Computed values

La2Pt (I4/mcm) | PET-OMat-S (machine-learned potential) | shear modulus (Hill average) 14.10 GPa | Young's modulus (Hill average) 38.98 GPa | elastic constant C11 91.12 GPa | elastic constant C12 59.18 GPa | elastic constant C13 31.31 GPa | elastic constant C33 78.54 GPa
monoclinic molybdenum tantalum selenide MoTa2Se4 (No. 12) | PET-OMat-S (machine-learned potential) | shear modulus (Hill average) 58.63 GPa | Young's modulus (Hill average) 146.6 GPa | Poisson's ratio (Hill average) 0.250 | longitudinal speed of sound in a polycrystal 4.324 km/s | transverse speed of sound in a polycrystal 2.497 km/s | elastic Debye temperature 306.5 K
B20 CoSi (P213) | DFT-r2SCAN | shear modulus (Hill average) 132.4 GPa | Young's modulus (Hill average) 336.8 GPa | elastic constant C11 416.9 GPa | elastic constant C12 159.9 GPa | elastic constant C44 135.1 GPa | Poisson's ratio (Hill average) 0.271 [observed: C11 = 345.3 GPa (single crystal, 300 K), C12 = 131.3 GPa (single crystal, 300 K), C44 = 118.5 GPa (single crystal, 6.5 K, sound velocities)]
tetragonal Ta5Pd2 intermetallic (No. 139) | MACE-MPA-0 (machine-learned potential) | shear modulus (Hill average) 63.03 GPa | Young's modulus (Hill average) 170.9 GPa | elastic constant C11 268.0 GPa | elastic constant C12 195.4 GPa | elastic constant C13 150.9 GPa | elastic constant C33 257.4 GPa